Computed values

Task: estimate the r²SCAN result for Li2CO3 (space group Cmc21).
Answer: net magnetic moment μ 0.00 μ_B/atom

Q: What does r2SCAN, of the electrons alone, at long wavelengths give for Li2NaF3 (space group P-62m)?
A: The double refraction is 0.013 and the n is 1.319.

Q: What does PBE+D3(BJ) give for a nanosheet of Janus SnSSe (2-layer)?
A: The energy of cleavage is 0.36 J/m2.

Q: What does phonons alone in PBEsol, at 300 K give for SnRh2Li (space group Fm-3m)?
A: The electron λ_mfp(300 K) is 31.4 nm.

Q: What does r²SCAN give for IrBaSi3 (space group I4mm)?
A: The formation enthalpy is -0.56 eV atom⁻¹.

Q: What does a calculation of effective masses (r2SCAN on HSE06's structure, without spin-orbit coupling) give for strontium stannate (space group Imma)?
A: The smallest principal effective mass of holes is 1.39 m₀, the hole effective mass in the heaviest direction is 2.90 m₀, the energy separation between the highest and second-highest valence bands at the VBM k-point is 0.54 eV, the minimum same-k energy spacing from the lowest conduction band to the next near the conduction band minimum in r²SCAN is 3.74 eV and the minimum splitting between the top two valence bands near the VBM is 0.15 eV.

Q: What does r²SCAN give for Ba2LaTaO6 (space group Fm-3m)?
A: The calculated VBM–CBM gap is 4.06 eV.

Q: What does GGA-PBE give for Ir5Mg2SiB2 (space group P4/mbm)?
A: The mean atomic volume is 12.9 A^3/atom.
Measurements on it find a volume of 12.56 Å³/atom (diffraction).